Simulation summary

We ran HSE06@PBE on NaNO2 (Imm2) and found that its calculated band-gap energy is 4.3 eV. In experiments on it, the optical gap is 3.14 eV (single crystal, 298 K, approximate, optical absorption edge).

We ran DFT (PBE) on InAlN2 (R3m, no. 160) and found that its calculated band-gap energy is 0.8 eV. In the lab, Al0.5In0.5N (alloy, wurtzite, P63mc) shows an optical gap of 2.56 eV (film, sputtered on sapphire, degenerate n-type 10^20-10^21 cm-3, Burstein-Moss shifted).

We ran r2SCAN meta-GGA on NaPF6 (R-3, no. 148) and found that its calculated band-gap energy is 8.2 eV.

We ran PW91 on a two-dimensional crystal of WVS4 and found that its calculated band-gap energy is 0.0 eV.

We ran PBE0 on Sr3HfTiO7 (I4mm) and found that its calculated band-gap energy is 4.1 eV.

When Sr3W2O9 (C2/c, no. 15) is calculated with an optimally tuned hybrid with spin-orbit coupling, the calculated band-gap energy is 4.9 eV.

We ran HSE06 hybrid DFT on Rb2SiS3 (C2/m, no. 12) and found that its calculated band-gap energy is 3.9 eV.

When ScRh2Al (Fm-3m, no. 225) is calculated with HSE06 hybrid DFT, the calculated band-gap energy is 0.0 eV.

When B2 CoAl (Pm-3m) (+2.25% biaxial strain in the (111) plane) is calculated with BLYP, the calculated band-gap energy is 0.0 eV. Experiment gives unstrained CoAl (Pm-3m) a band gap of 0 eV (metallic, no gap).

When rock-salt AgBr (under 6 GPa) is calculated with GW (G0W0@PBE), the calculated band-gap energy is 1.7 eV. In the lab, AgBr (Fm-3m) at ambient pressure shows a band gap of 2.8 eV (probably optical gap).

We ran DD-RSH-CAM with spin-orbit coupling on Zn(SeCN)2 (I-4, no. 82) and found that its calculated band-gap energy is 6.1 eV.

When cubic PbTiO3 is calculated with HSE06 hybrid DFT, the calculated band-gap energy is 2.7 eV.

When InBN2 (P-4m2, no. 115) is calculated with GW (G0W0@PBEsol), the calculated band-gap energy is 1.7 eV.

When HfZrNb2N4 (Pmm2) is calculated with optB88-vdW, the calculated band-gap energy is 0.0 eV.

When SiI2 (P-3m1, no. 164) is calculated with HSE06 hybrid DFT, the calculated band-gap energy is 2.1 eV.

We ran HSE06 hybrid DFT on defect chalcopyrite CdGa2Se4 and found that its calculated band-gap energy is 2.3 eV. As measured, CdGa2Se4 (I-4) has a band gap of 2.43 eV (defect chalcopyrite, 298 K).

When Cs2Se3S2 (P212121, no. 19) is calculated with HSE06 hybrid DFT, the calculated band-gap energy is 1.3 eV.

We ran DD-RSH-CAM on (NH4)2S4 (P21212) and found that its calculated band-gap energy is 4.8 eV.

When In2BP2As (I-4m2, no. 119) is calculated with PBE+D3, the calculated band-gap energy is 0.0 eV.

When ScAl3O6 (Cm, no. 8) ((100) biaxial strain, ε∥ = +1%, ε⊥ = 0) is calculated with DFT (PBE), the calculated band-gap energy is 4.4 eV.

We ran DD-r2SCANH with spin-orbit coupling on Li2ZnAl2O5 (C2/m, no. 12) and found that its calculated band-gap energy is 8.0 eV.

When BaNiGe3 (I4mm, no. 107) is calculated with r2SCAN meta-GGA, the calculated band-gap energy is 0.0 eV.

When KTaO3 (Pm-3m) (-2% biaxial strain in the (001) plane) is calculated with GW (G0W0@PBE), the calculated band-gap energy is 3.5 eV. In experiments on unstrained KTaO3 (perovskite, cubic, Pm-3m), the band gap is 3.65 eV (77 K, second of two analyses, Faraday effect).

When PbAlI5 (I-4, no. 82) is calculated with HSE06 hybrid DFT, the calculated band-gap energy is 2.7 eV.

When CdTeO3 (Pnma, no. 62) is calculated with an optimally tuned hybrid with spin-orbit coupling, the calculated band-gap energy is 4.5 eV. Experimentally, CdTeO3 (phase not stated) has a band gap of 3.9 eV (direct).

When HfZrTi2Nb2N6 (P3m1, no. 156) ((0001) biaxial strain, ε = -1.2%) is calculated with DFT (PBEsol), the calculated band-gap energy is 0.0 eV.

When Mg2ZnO3 (P-3m1) is calculated with GW (G0W0@PBEsol), the calculated band-gap energy is 5.2 eV.

We ran HSE06@PBE on a two-dimensional crystal of orthorhombic GeSe (4 layers thick) and found that its calculated band-gap energy is 1.3 eV. Experiment gives GeSe (Pnma) a band gap of 1.26 eV (nanostructure, 4 layers, diffuse reflectance).

We ran r2SCAN meta-GGA on LaCo2PtAl5 (I4mm, no. 107) and found that its calculated band-gap energy is 0.0 eV.

We ran LAK on Al4As3N (P-43m, no. 215) and found that its calculated band-gap energy is 0.5 eV.

We ran HSE06 hybrid DFT on Ba2PbCeO6 (R-3) and found that its calculated band-gap energy is 3.7 eV.

We ran HSE06 hybrid DFT on Cs5AuSn4 (Cm, no. 8) and found that its calculated band-gap energy is 0.9 eV.